DFT results

hexagonal ZnTe (space group #186), +2.4% (10-10) biaxial strain by DFT-r2SCAN => ε_s 10.7 [measured: unstrained ZnTe (zincblende, F-43m): static permittivity = 9.7 (300 K)]
NaBaAlS₃ (space group #62) by DFT-r2SCAN => volume 25.1 Å³ per atom [measured: volume = 24.80 Å³/atom (296 K, diffraction)]
Mn2SiTeF6 (space group C2) by r2SCAN+U => volumetric mass density 3.71 g cm⁻³
4H-SiC, P–Sc defect pair (P_Si–Sc_Si) by DFT-r2SCAN => (1+/0) CTL above the VBM -0.08 eV
FeOF (space group #31) by r2SCAN+U => first-neighbor distance r(Fe–O) 1.88 Å, first-neighbor distance r(Fe–F) 2.11 Å
La₄Pd₂Sn₅ (space group #12) by DFT-r2SCAN => La 5d partial density of states at the Fermi level per eV per La atom 0.64, La 4f partial density of states at the Fermi level per eV per La atom 0.078, Pd 4d partial density of states at the Fermi level per eV per Pd atom 0.23, Sn 5s partial density of states at the Fermi level per eV per Sn atom 0.032, Sn 5p partial density of states at the Fermi level per eV per Sn atom 0.34
monoclinic HfO₂, In–Sr defect pair (In_Hf–Sr_Hf) by DFT-HSE06 => association energy for Fermi energy at mid-gap (positive = bound) -0.31 eV, association energy for Fermi energy at the conduction band edge (positive = bound) -0.31 eV
NiNb4C2S4 (space group P2/m) by DFT-r2SCAN => maximum integrated spin magnetization within an atomic sphere 1.13 μB
Ta₂PtSe₄S₂ (space group #12) by r2SCAN+rVV10 => first-neighbor distance r(Pt–S) 2.34 Å, first-neighbor distance r(Pt–Se) 2.46 Å, first-neighbor distance r(Ta–S) 2.49 Å, first-neighbor distance r(Ta–Se) 2.61 Å
MoCuNi₂ (space group #139) by DFT-r2SCAN => calculated band gap 0.00 eV
Zr₃Pd₂Al₄ (space group #12) by DFT-r2SCAN => interband ε_2 at 3 eV 11, interband ε_2 at 5 eV 12
HfSn₂O₆ (space group #162), uniaxial strain ε = +1.2% along [0001] by DFT-HSE06 => calculated E_g^dir 4.898 eV, strain energy 0.907 meV atom⁻¹, uniaxial stress (+ tensile, − compressive) 2.023 GPa
KTl₂SbBr₆ (space group #146) by r2SCAN+rVV10 => modulus of the antimony nuclear quadrupole coupling e²Qq/h 2.24 MHz, highest ν_NQR(Sb) 0.671 MHz
cubic MgAl₂O₄(110)/cubic RbBr(110) heterojunction by r2SCAN+rVV10 with HSE06 band edges => valence band discontinuity ΔE_v (positive if higher in MgAl₂O₄) -0.972 eV, conduction band discontinuity ΔE_c (positive if higher in MgAl₂O₄) 0.938 eV
wolframite InTaO₄ (space group #13) by DFT-HSE06 => calculated band gap 5.30 eV
Zr₈Si (space group #139) by DFT-r2SCAN => interband ε_2 at 3 eV 16, interband ε_2 at 5 eV 8.7
MoCo₂Au₂ (space group #164) by DFT-PBEsol => softest optical mode frequency at q = 0 (negative if unstable) 31.09 1/cm
Pb₄Ge₂TeSe₅ (space group #12) by r2SCAN0 (remark: doubtful: it includes the strain energy of another functional's geometry) => formation energy referenced to the Immm phases of Pb₂GeTe₃ and Pb₂GeSe₃ 3.653 meV atom⁻¹
SrAu6Bi2 (space group Immm) by DFT-r2SCAN => interband ε_2 at 0.5 eV 45, interband ε_2 at 0.75 eV 41, interband ε_2 at 1 eV 37, interband ε_2 at 1.25 eV 31, interband ε_2 at 1.5 eV 27, interband ε_2 at 2 eV 21
ZrCuSn (space group Pnma), (010) surface by r2SCAN+rVV10 => E_surf 1.77 J/m²
Cd2ZnSe3 (space group Imm2), Se on Zn's site by r2SCAN+rVV10 with HSE06 band edges (remark: further charges may be stable) => no. of unpaired e⁻ (charge +2) 0.00, no. of unpaired e⁻ (charge +1) 1, no. of unpaired e⁻ (charge 0) 0.00, no. of unpaired e⁻ (charge -2) 0.00
C₄H₁₂Cl₂CuN₂₀ (space group #104) by HSE06+D3(BJ) => volume 10.1 Å³ per atom [measured: volume = 10.27 Å³/atom (294 K, diffraction)]
Sc₅Ru₄In (space group #123) by DFT-r2SCAN => electron occupation of the 3d subshell per scandium atom 1.8, E_F-referenced center of mass of the occupied Sc 3d partial DOS -1.81 eV, electron occupation of the 4d subshell per ruthenium atom 7.6, E_F-referenced center of mass of the occupied Ru 4d partial DOS -1.75 eV, electron occupation of the 5s subshell per indium atom 1.2, E_F-referenced center of mass of the occupied In 5s partial DOS -5.72 eV
Ca₆V₂N₆H (space group #148) by DFT-r2SCAN => volume 14.7 Å³ per atom
Sr₃Al₂ZrO₈ (space group #164) by DFT-r2SCAN => electron occupation of the 3p subshell per aluminum atom 0.7, VBM-referenced center of mass of the occupied Al 3p partial DOS -3.03 eV, electron occupation of the 4d subshell per zirconium atom 1.9, VBM-referenced center of mass of the occupied Zr 4d partial DOS -3.82 eV, electron occupation of the 2p subshell per oxygen atom 5.2, VBM-referenced center of mass of the occupied O 2p partial DOS -2.28 eV
CaLa2Pt4Ge3 (space group P-4m2) by DFT-r2SCAN (remark: metallic, and in good metals electrons carry most of the heat) => amorphous limit of the lattice thermal conductivity 0.46 W/(m·K)
IrCu₃ (space group #187) by vdW-DF-C09 => volume 12.4 Å³ per atom
CaSnBi₂ (space group #122), (102)-oriented surface by DFT-r2SCAN => work function φ 4.30 eV
Na₄ScIn₃S₈ (space group #166) by DFT-r2SCAN => ΔE_hull 14 meV atom⁻¹, cohesive energy 3.77 eV/atom, volumetric mass density 3.68 g cm⁻³
La₂Pd₅Zn₃ (space group #72) by DFT-r2SCAN => calculated band gap 0.00 eV
Zn₄Se₃S (space group #160), Al at the Zn position (Al_Zn), 3a site (0, 0, 0), most favorable growth conditions for the defect by r2SCAN with HSE06 band edges => E_form at the VBM (q = +1) -1.40 eV, E_form at the VBM (q = 0) 1.05 eV, E_form at the VBM (q = -1) 4.15 eV
LiEu₂ (space group #139) by DFT-r2SCAN => interband ε_2 at 0.5 eV 30, interband ε_2 at 0.75 eV 29, interband ε_2 at 1 eV 24, interband ε_2 at 1.25 eV 18, interband ε_2 at 1.5 eV 20, interband ε_2 at 2 eV 14